{"compound": "Pd6CuIn", "space_group": "P4/mmm", "method": "r2SCAN", "occupation n_5p per In atom": 1.9, "In 5p-band center vs. E_F (occupied states) [eV]": -3.72}
{"compound": "orthorhombic tungsten dioxide", "space_group": "Pnma", "method": "r2SCAN+U", "remark": "One compound that might be among its lowest competing phases, W8O21 (from the Materials Project, space group Pbam, with 116 atoms in its primitive cell), went uncalculated, so the energy above the hull may be too low", "ΔE_hull [meV per atom]": 70}
{"compound": "Ni5(TeO3)4Br2", "space_group": "C2/c", "method": "r2SCAN+U+rVV10", "valence-band hole effective mass at an angle of 11° to the reciprocal axis c* [mₑ]": 1.4, "hole effective mass along [010] [mₑ]": 5.3, "effective mass of holes at 11° to the a-axis [mₑ]": 8.1}
{"compound": "benitoite-type CaKO₉P₃", "method": "r2SCAN", "remark": "without LO-TO splitting", "highest-frequency Γ mode without LO–TO splitting [cm-1]": 1336}